DFT results

| Crystal | Symmetry | Case | Theory | Remark | Result | lab value |
|---|---|---|---|---|---|---|
| a-Si:H (74 at.% Si and 26 at.% H, mass density 2.272 g cm⁻³) | - | - | r2SCAN+rVV10 | a learned potential made the glass; this method failed its lab check; its conductivities tend to be low | Allen-Feldman thermal conductivity at 300 K 0.595 W/(m K); thermal diffusivity at 300 K 0.325 mm²/s | - |
| beta-NaFeO2-type magnesium tin nitride | - | electron transport | HSE06+SOC | - | Seebeck coefficient at 900 K (doping 1e+18 per cm³) -434 μV/K; Seebeck coefficient at 900 K (doping 1e+19 per cm³) -242 μV/K; Seebeck coefficient at 900 K (doping 1e+20 per cm³) -90 μV/K | - |
| Sr8In2Sn intermetallic | Immm | - | r2SCAN | - | states at Fermi level with spin-orbit coupling 0.36 per eV per atom | - |
| orthorhombic Cu3AsS4 | - | T/K = 300 | r2SCAN | - | cubic forces at classical thermal displacements percent of harmonic 24; four phonon percent of heat carrying phonons scattering 11; tunnelling percent of conductivity 4 | - |
| Sc3VO7 (scandium vanadium oxide) | C2221 | electron transport | HSE06+SOC | - | Seebeck coefficient at 600 K (doping 1e+18 per cm³) -721 μV/K; Seebeck coefficient at 600 K (doping 1e+19 per cm³) -523 μV/K; Seebeck coefficient at 600 K (doping 1e+20 per cm³) -328 μV/K; Seebeck coefficient at 600 K (doping 1e+21 per cm³) -151 μV/K | - |
| tetragonal tungsten disilicide(110) surface | I4/mmm | outermost layer WSi2, subsurface WSi2 | r2SCAN | - | outer atoms move out from slab middle (W) -0.12 Å; outer atoms move out from slab middle (Si) 0.03 Å | - |
| ScGa7N8 (scandium gallium nitride) | Cm | nitrogen monovacancy, Wyckoff position 2a (0.76, 0, 0.65) | r2SCAN with HSE06 band edges | further charges may be stable | emission width at 300 K (electron capture at charge +2) 0.52 eV | - |
| YRh3Ge2 (yttrium rhodium germanide) | Imma | - | r2SCAN | - | shear modulus 85.6 GPa; Young's modulus 220 GPa; Poisson ratio 0.28; density 9.00 g/cm³; hydrostatic bulk modulus 167 GPa; universal anisotropy index 0.11 | - |
| RbNaPb2I6 | R3 | - | r2SCAN+rVV10 | - | band centre from the valence band top (filled shells, I 5p) -1.51 eV | - |
| GaSeF | Pnnm | two-dimensional crystal, 2L | HSE06+D3 | - | cleavage energy 0.3 J/m² | - |
| Na2TlHoBr6 (sodium thallium holmium bromide) | R3 | - | r2SCAN+rVV10 | - | formation energy -1.7 eV per atom | - |
| C16H10N2 | P21/c | - | r2SCAN+D4 | - | density 1.36 g/cm³; energy above competing phases 387 meV/atom | - |
| film of SrMg2N2(0001) (P-3m1) on MoTe2(0001) (P63/mmc) | - | - | r2SCAN+rVV10 with HSE06 band edges | - | valence offset (film less substrate) 0.552 eV; conduction offset (film less substrate) 2.29 eV | - |
| GdIrAl2 intermetallic | Cmcm | - | r2SCAN, at 300 K with vibrations | - | volume at 300 K with vibrations by r2SCAN 19.45 Å³ per atom | - |
| Ti2MnOs | Fm-3m | (221) surface | r2SCAN | - | surface energy 2.4 J/m² | - |
| Cs3Y2NpTe6 | C2/m | - | r2SCAN+rVV10 shifted to the HSE06 gap | - | refractive index at 589 nm (nearly perpendicular to the ab plane) 2.56; refractive index at 589 nm (at 33° from a) 2.77; refractive index at 589 nm (at 33° from b) 3.00 | - |
| AgZn2GaSe4 (silver zinc gallium selenide) | I-42m | zinc antisite on the gallium site, defect formation energy minimized over growth conditions | r2SCAN with HSE06 band edges | further charges may be stable | formation energy with Fermi level at valence band top (charge +1) 1.21 eV; formation energy with Fermi level at valence band top (charge 0) 0.96 eV; formation energy with Fermi level at valence band top (charge -1) 1.15 eV | - |
| Ga2GeS4 | Cccm | - | r2SCAN | - | mean Bader basin volume (Ge) 18.9 Å³; mean Bader basin volume (Ga) 11.7 Å³; mean Bader basin volume (S) 26.0 Å³ | - |
| BaCu2V2O8 | P-1 | - | r2SCAN+U | - | volume 13 Å³ per atom | BaCu2V2O8 (I-42d): volume 12.72 Å³/atom (diffraction) |
| Cd2TeS | I-42d | - | PBEsol, with HSE06's band energies | - | weighted electron mobility, the mobility times the density-of-states mass to the power 3/2 36 cm²/(V s); electron mobility along c, where the crystal is tetragonal, trigonal or hexagonal 800 cm²/(V s) | - |
| RbAu3S2 (rubidium gold sulfide) | P-3m1 | T/K = 300 | r2SCAN+rVV10 | - | median free path (heat carriers) 6.5 nm; median speed (heat carriers) 0.95 km/s; median lifetime (heat carriers) 6.1 ps | - |
| magnesium pyrovanadate | C2/m | - | r2SCAN | - | highest phonon frequency 1031 cm-1; highest longitudinal phonon frequency at gamma 1030 cm-1; mean phonon frequency 404 cm-1; Debye temperature of the mean phonon frequency 774 K; widest phonon gap 124 cm-1; zero point energy 75.1 meV/atom | - |
| Cs2LiRhF6 (cesium lithium rhodium fluoride) | P-3m1 | uniaxial ε_[11-20] = +2%, ε_⊥ = 0 | r2SCAN | - | energy relative to the unstrained cell 0.397 meV/atom; uniaxial stress, positive in tension 0.885 GPa | - |
| Cu5Si | P-62m | (0001) surface | r2SCAN | on the Cu side of (0001), next to Cu | barrier to splitting adsorbed NH3 in r2SCAN 1.54 eV; barrier to splitting gaseous NH3 in r2SCAN 0.95 eV; energy of NH3's fragments side by side in r2SCAN -0.14 eV; transition-state energy for splitting NH3 in r2SCAN 0.948 eV | - |
| Au3In intermetallic | Pmm2 | - | r2SCAN | - | density 15.66 g/cm³; mean distance to the nearest neighbour 2.870 Å; lattice constant a 3.462 Å; lattice constant b 4.525 Å; lattice constant c 4.777 Å; mean distance from the In site to its 12 nearest neighbours 3.010 Å | - |
| CaPdCu intermetallic | Imma | - | PET-OMat-S (machine-learned potential) | - | lowest optical phonon at the zone centre (negative if imaginary) 95.37 cm⁻¹ | - |
| gypsum (CaSO4·2H2O) | - | mobile holes (h⁺) | r2SCAN+SOC | The holes are so heavy that they may hop rather than move in bands, which the calculation assumes | Seebeck coefficient at 600 K (doping 1e+18 per cm³) 886 μV/K; Seebeck coefficient at 600 K (doping 1e+19 per cm³) 688 μV/K; Seebeck coefficient at 600 K (doping 1e+20 per cm³) 489 μV/K; Seebeck coefficient at 600 K (doping 1e+21 per cm³) 292 μV/K | - |
| Cs2Rb5O2Br3 | I4/mmm | - | r2SCAN+rVV10 shifted to the HSE06 gap | - | refractive index at 589 nm (across c) 1.69; refractive index at 589 nm (along c) 1.83 | - |
| Ba2CuGa4Ge3 (barium copper gallium germanide) | P-4m2 | - | r2SCAN | - | electrons per atom (filled shells, Ba 5p) 5.9; band centre from the Fermi level (filled shells, Ba 5p) -13.87 eV; electrons per atom (filled shells, Cu 3d) 9.8; band centre from the Fermi level (filled shells, Cu 3d) -2.91 eV; electrons per atom (filled shells, Ga 4s) 1.3; band centre from the Fermi level (filled shells, Ga 4s) -6.35 eV | - |
| RbCaVF6 | Imma | - | r2SCAN+U | - | magnetic moment 0.2 μB per atom | - |
| Rh2AuSi | P4/mmm | - | r2SCAN | - | interband ε2 (3 eV) 10; interband ε2 (5 eV) 7.1 | - |
| V2OF5 | P1 | - | r2SCAN+U | - | nearest neighbours (V–O) 1.63 Å; nearest neighbours (V–F) 1.89 Å | - |